Calculated properties

[r²SCAN] MgCdO2 (R-3m, rhombohedral), calculated at 600 K: phonon frequency below which 50% of the heat is carried for a grain size of 100 nm = 110 cm^-1, phonon frequency below which 90% of the heat is carried for a grain size of 100 nm = 331 cm^-1
[HSE06+D3] AlB2-type zirconium diboride: polycrystalline shear modulus G = 275 GPa, polycrystalline elastic modulus E = 614 GPa, Poisson's ratio of a randomly oriented polycrystal = 0.119, elastic stiffness coefficient c11 = 648 GPa, elastic stiffness coefficient c12 = 51.4 GPa, elastic stiffness coefficient c13 = 130 GPa [measured: shear modulus = 225 GPa (ceramic), Young's modulus = 489 GPa (AlB2 type (C32), ceramic, 99.8% dense), Poisson's ratio = 0.15 (hexagonal), C11 = 567.8 GPa (single crystal, 300 K), C12 = 56.9 GPa (single crystal, 300 K), C13 = 121 GPa (hexagonal)]
[r²SCAN] Ti5CSb3 (P63/mcm, hexagonal): reflectivity for light of wavelength 450 nm = 47 %, reflectivity for light of wavelength 550 nm = 50 %, reflectivity for light of wavelength 633 nm = 50 %, reflectivity for light of wavelength 650 nm = 51 %
[r2SCAN+U] Ba2NiRuO6 (R-3m): net magnetization = 0.40 μB/atom
[r²SCAN] CaMg6ZnO8 (P4/mmm, tetragonal), calculated at 600 K: lattice thermal conductivity κL = 5.8 W m⁻¹ K⁻¹, isotopically pure lattice thermal conductivity = 5.8 W m⁻¹ K⁻¹, κ_lat (grain size 100 nm) = 4.0 W m⁻¹ K⁻¹, lattice thermal diffusivity αL = 1.5 mm²/s, constant-volume heat capacity = 3.86 MJ/(m³ K), heat-capacity-weighted anharmonic phonon linewidth as a percentage of frequency = 5.5
[r²SCAN] Er7Au2Te2 (C2/m, monoclinic): C46 = 3.3 GPa
[r2SCAN+rVV10 with HSE06 band edges] Pm-3m SrZrO3(100) on R3m Sb2TeSe2(0001): VBO (film − the substrate) = -1.18 eV, CBO (film − the substrate) = 3.16 eV
[HSE06 with spin–orbit coupling] eitelite Na2Mg(CO3)2, n-type conduction: S (300 K, doping 1e+18 cm⁻³) = -514 uV/K, S (300 K, doping 1e+19 cm⁻³) = -317 uV/K, S (300 K, doping 1e+20 cm⁻³) = -139 uV/K, S (300 K, doping 1e+21 cm⁻³) = -37 uV/K